DFT results

monoclinic BiSbTe3 [P2/m], hydrogen interstitial
functional: r²SCAN+rVV10 with HSE06 band edges
E(+/−) - E_VBM: 0.50 eV
E_CBM - E(+/−): 0.13 eV

monoclinic Ga2S3 [Cm], +0.8% uniaxial strain along [001]
functional: MACE-MPA-0 (machine-learned potential)
atomic volume: 25.3 Å³/atom
experiment: unstrained Ga2S3 (Cc): volume = 21.34 Å³/atom (294 K, diffraction)

orthorhombic ordered Ba0.5Ca0.5Ga2O4 [Imm2], electrons as charge carriers
functional: HSE06 with spin–orbit coupling
highest power factor normalised by the relaxation time at 300 K: 2.5 ×10¹⁰ W/(m K² s)
highest power factor normalised by the relaxation time at 600 K: 7.0 ×10¹⁰ W/(m K² s)
highest power factor normalised by the relaxation time at 900 K: 13 ×10¹⁰ W/(m K² s)

Fe3Co5 [C2]
functional: r²SCAN
spontaneous magnetization: 2.34 T
spin polarization at the Fermi level: -53 %

monoclinic Ca5FeO6 [C2/m]
functional: r²SCAN+U and HSE06
frequency of the strongest IR mode: 276 cm-1
IR intensity of the most intense mode: 2000 km/mol
sum of infrared (IR) band intensities: 8246 km/mol
highest LO frequency of the IR-active modes: 602 cm-1

CaLaAgSe2S [Pnma]
functional: r²SCAN
ΔHf: -1.78 eV atom⁻¹

cubic Al2LiPt [Fm-3m], (221) surface
functional: r²SCAN
WF: 3.78 eV

triclinic Cl12ReTe2 [P-1], -2.4% uniaxial strain along [001]
functional: rev-vdW-DF2
max. atomic spin moment ms: 2.187 μ_B
strain energy per atom: 1.515 meV/atom
uniaxial stress (tension positive): -0.618 GPa

tetragonal Co2Fe2MnPd [P4mm]
functional: r²SCAN
net spin moment: 2.33 μB per atom

orthorhombic AsSb2SeY4 [Cmmm]
functional: HISS
remark: doubtful: it includes the strain energy of another functional's geometry
energy relative to the P2/m ordering: 12.99 meV/atom

Mn3FeGe2 [Ibam]
functional: r²SCAN+rVV10
ΔHf: -0.18 eV atom⁻¹

orthorhombic Bi2Fe2O5 [Cmce]
functional: r²SCAN+U+rVV10
density: 7.88 g/cc
formation energy with respect to competing phases: 76 meV/atom

zincblende CdSe [F-43m], p-type conduction
functional: r²SCAN with spin–orbit coupling
remark: The undoped crystal's own electrons and holes change the coefficient by 10 μV/K or more up to 10¹⁸ per cm³ at 900 K, and the second set's often at heavier doping and lower temperature too. Those values hang on the gap, and on giving electrons and holes the same relaxation time. r2SCAN usually makes a gap too narrow. HSE06 gives these bands a gap of 1.39 eV
highest power factor normalised by the relaxation time at 300 K with a Seebeck coefficient of magnitude no less than 100 microvolts per K: 6.6 ×10¹⁰ W/(m K² s)
highest power factor normalised by the relaxation time at 600 K with a Seebeck coefficient of magnitude no less than 100 microvolts per K: 26 ×10¹⁰ W/(m K² s)

RaGd2PdO5 [P4/mbm]
functional: r²SCAN
per-atom electron population of the occupied O(2p) states: 5.0
occupied O 2p band centre relative to the VBM: -2.43 eV

paramelaconite (Cu4O3)
functional: r²SCANh
ΔHf: -0.70 eV atom⁻¹

monoclinic I8K2Nb [C2/m]
functional: r²SCAN+rVV10
mean Bader basin volume V_Bader of K: 23.0 Å³
mean Bader basin volume V_Bader of Nb: 14.4 Å³
mean Bader basin volume V_Bader of I: 49.9 Å³

tetragonal GeHf3 [P42/n]
functional: r²SCAN
ΔHf: -0.52 eV atom⁻¹

orthorhombic CMo [Cmcm], at 8 GPa
functional: r²SCAN
frequency of the lowest Γ-point optical mode (negative values denote imaginary frequencies): 135.6 cm-1

orthorhombic CuNi3Y3 [Cmcm]
functional: r²SCAN
density of electronic states at εF: 0.62 per eV per atom

tetragonal AmNTe [P4/nmm]
functional: HSE06+D3(BJ)
calculated band-gap energy: 0.00 eV

tetragonal AsCuIn2Te2 [I-4m2]
functional: r²SCAN+rVV10
bulk elastic modulus: 55 GPa

rhombohedral C4WZr3 [R-3m]
functional: r²SCAN
net spin moment: 0.00 μB per atom

chalcopyrite AgAlS2 [I-42d], S on Al's site, in the growth that favours it most
functional: r²SCAN with HSE06 band edges
energy of defect formation with the Fermi level at the gap centre: 2.30 eV

MgZnTe2 [P3m1], holes
functional: HSE06 with spin–orbit coupling
Seebeck coefficient S at T = 300 K and doping concentration 1e+18 cm⁻³: 428 uV/K
Seebeck coefficient S at T = 300 K and doping concentration 1e+19 cm⁻³: 244 uV/K
Seebeck coefficient S at T = 300 K and doping concentration 1e+20 cm⁻³: 120 uV/K
Seebeck coefficient S at T = 300 K and doping concentration 1e+21 cm⁻³: 32 uV/K

orthorhombic I3Rb [Pnma]
functional: HSE
ε_inf: 4.40
real part of the refractive index: 2.10
birefringence δ: 0.601
below-gap reflectance: 0.126
αe: 21.7 Å³ per formula unit

tetragonal Cu4GaInMnZn [P4mm], 2 + 2 superlattice
functional: GGA-PBEsol
ΔHf: 0.01 eV atom⁻¹

tetragonal ordered CaPd2Sn0.5Si1.5 [P-4m2], indium substituting for tin, 1 in 4
functional: BLYP
density of electronic states g(E) within roughly 0.4 eV on either side of the Fermi level: 0.470 states/eV per atom

orthorhombic Mn2O4Zn [Fddd]
functional: r²SCAN+U
density of states effective mass for electrons: 2.1 m_e
conduction band effective density of states Nc at 300 K: 7.4e+19 cm⁻³
splitting between the lowest CB and the next like-spin CB: 0.08 eV
hole mass: 2.2 m_e
density of states effective mass of holes: 5.1 m_e
valence band effective density of states Nv at 300 K: 2.9e+20 cm⁻³

TiC (100) (Fm-3m) on InAs (100) (F-43m)
functional: r²SCAN+rVV10 with HSE06 band edges
remark: this method failed a lab check: a barrier's change between two metals on one substrate
Schottky barrier height for electrons: -0.57 eV
Schottky barrier height for holes: 0.86 eV

hexagonal AgCuGa2O4 [P-6m2]
functional: r²SCAN
∂Eg/∂p: 28.4 meV/GPa
calculated band-gap deformation potential dE_g/d ln V: -4.58 eV
calculated derivative of the smallest direct gap with respect to ln V: -5.54 eV
bulk modulus: 161 GPa

2H-WSe2 [P63/mmc], C on Se's site
functional: HSE
remark: further charges may be stable
E(0/−) - E_VBM: 0.88 eV
E_CBM - E(0/−): 0.64 eV

Y2Si2O7 [P21/m]
functional: r²SCAN
E_above_hull: 33 meV/atom
energy of cohesion: 6.88 eV atom⁻¹
density: 4.00 g/cc
experiment: Y2Si2O7 (phase not stated): density = 4.06 g/cm³